DFT results

When SrTiO3 (R-3) is calculated with PBEsol, the lowest optical phonon frequency at Γ (imaginary shown as negative) is 134.0 cm^-1, the mean electronic dielectric constant ε_∞ is 4.681, the direction-averaged n(0) is 2.164 and the birefringence (n_e − n_o) is -0.214. As measured, SrTiO3 (Pm-3m) has a refractive index of 2.41 (visible light). As measured, SrTiO3 (cubic perovskite, Pm-3m) has an electronic permittivity of 5.1 (single crystal, ellipsometry). As measured, SrTiO3 (phase not stated) has a size of the birefringence of 0.0024 (single crystal, fully 18O-substituted, approximate low-temperature maximum, under 1.40 kV/cm along [110], rotating analyzer).
When Y6Ge2Te3Se (C2/m, no. 12) is calculated with r²SCAN+rVV10, the electronic density of states at the Fermi level N(E_F) is 0.33 per eV per atom.
When Ba2SrSc2O6 (I4/mmm, no. 139) is calculated with r²SCAN, the energy offset between the first and second valence bands is 0.12 eV.
We ran r²SCAN on Mg3Ag4Ga (I4/mmm) and found that its dip position in the reflection spectrum is 690 nm and its R at the reflectance dip is 61 %.
When MgRh2Pt8 (C2/m, no. 12) is calculated with r²SCAN, the enthalpy of formation is -0.23 eV per atom.
When RuRh2Ga3 (P4/mmm, no. 123) is calculated with LDA, the enthalpy of formation is -0.62 eV per atom.
When La5ZnSe4 (I4/m) is calculated with r²SCAN+rVV10, the enthalpy of formation is -1.87 eV per atom.
When Sr3Rh4Zn2 (C2/m, no. 12) is calculated with r²SCAN, the Zn-site V_zz is 8.40 ×10²¹ V/m², the EFG asymmetry parameter η at the Zn site is 0.47, the magnitude of the Zn quadrupole coupling constant is 24.8 MHz and the highest NQR transition frequency for Zn is 7.15 MHz.
When palladium silicide (I4/mmm, no. 139) is calculated with r²SCAN, the enthalpy of formation is -0.62 eV per atom. In the lab, Pd2Si (P-62m) shows a formation enthalpy of -240.2 kJ/mol.
When FeNiPt2 (P4/mmm, no. 123) is calculated with PBEsol, the λ_ep (minority spin) is 0.38 and the minority-spin transport electron-phonon coupling constant is 0.45.
When N on S's site in FeSbS (P21/c) is calculated with r²SCAN with HSE06 band edges (remark: further charges may be stable), the transition level (0/2+) above E_v is 0.65 eV, the transition level (0/2+) below E_c is 0.66 eV, the acceptor level (−/0) above E_v is 0.89 eV and the acceptor level (−/0) below E_c is 0.42 eV.
When MnIr4Ge (P-3m1, no. 164) is calculated with r²SCAN, the density is 17.53 g/cm³, the E_hull (compound itself excluded from the hull) is 184 meV per atom, the cohesive energy (E_coh) is 6.03 eV per atom and the electronic DOS g(E_F) is 0.54 per eV per atom.
We ran r²SCAN on Hf4Ni4Si7 (I4/mmm) and found that its product of resistivity and electron mean free path along the least favourable axis is 33.6 ×10⁻¹⁶ Ω m².
We ran r²SCAN+rVV10 on RbSn2Cl5 (I4/mcm, no. 140) and found that its K_0 is 17 GPa.
When pyroxene NaMnGe2O6 is calculated with r²SCAN, the largest local moment is 3.28 μB, the saturation magnetic polarisation J_s is 0.40 T and the energy gain of the FM state over the most stable alternative spin configuration is 2 meV per magnetic atom. Measurements on NaMnGe2O6 (C2/c) find an ordered moment of 1.92 μB (for Mn, 3 K, neutron powder diffraction).
When Mg3Zn2Te5 (I-4m2, no. 119) (+1.5% uniaxial strain along [001]) is calculated with mBEEF, the V/N is 31.9 Å^3/atom.
We ran PBEsol+DMFT at 600 K with a fixed double counting, paramagnetic on Sc6RuTe2 (P-62m) and found that its energy gap from paramagnetic DMFT is 0.0 eV, its correlation-induced mass enhancement calculated with DMFT is 1.00, its Sommerfeld parameter γ per f.u. in dynamical mean-field theory (DMFT) is 22.0 mJ/(mol K²), its maximum root-mean-square z component of the instantaneous local moment in DMFT is 1.47 μB and its largest dynamically screened local magnetic moment along a single axis in the paramagnetic phase (DMFT) is 0.10 μB.
We ran HSE06 on Y3Tl (Pm-3m, no. 221) (+0.75% biaxial strain in the (111) plane) and found that its calculated electronic band gap is 0.00 eV.
We ran r²SCAN+rVV10 on Pb3WO6 (P21/c, no. 14) and found that its W-site V_zz is 20.9 ×10²¹ V/m² and its EFG asymmetry parameter η at the W site is 0.56.
When Y2Bi2O7 (Fd-3m, no. 227) is calculated with HSE06, the calculated electronic band gap is 0.00 eV.
When RuCu2Al3 (P-3m1, no. 164) is calculated with PBEsol, the (ρλ)_ab is 12.21 10⁻¹⁶ Ω m², the ρλ figure of merit for c-axis transport is 15.11 10⁻¹⁶ Ω m², the Poisson's ratio from the Hill-averaged bulk and shear moduli is 0.318, the longitudinal sound velocity v_l (polycrystalline) is 6.124 km/s, the S-wave velocity of the polycrystalline material is 3.162 km/s and the Debye temperature from elastic constants is 448.5 K.
When zinc diarsenide (P21/c, no. 14) is calculated with r²SCAN, the band center of the strongest IR absorption is 173 cm^-1, the intensity of the strongest infrared line is 38.3 km/mol, the sum of IR intensities is 190 km/mol and the maximum polar-mode LO frequency ω_LO is 271 cm^-1.
When the Ti–F complex (TiGa–FO) in beta-gallium oxide (C2/m, no. 12) is calculated with HSE06, the total magnetisation (charge state +2) is 0 μB and the total magnetisation (charge state +1) is 1 μB.
When Cs2K3IrO6 (C2/m, no. 12) is calculated with r²SCAN shifted to the HSE06 gap, the n(589 nm) at 34° from c is 1.62, the principal refractive index at 589 nm (33° from b) is 2.28 and the refractive index n at 53° from [100] (λ = 589 nm) is 2.44.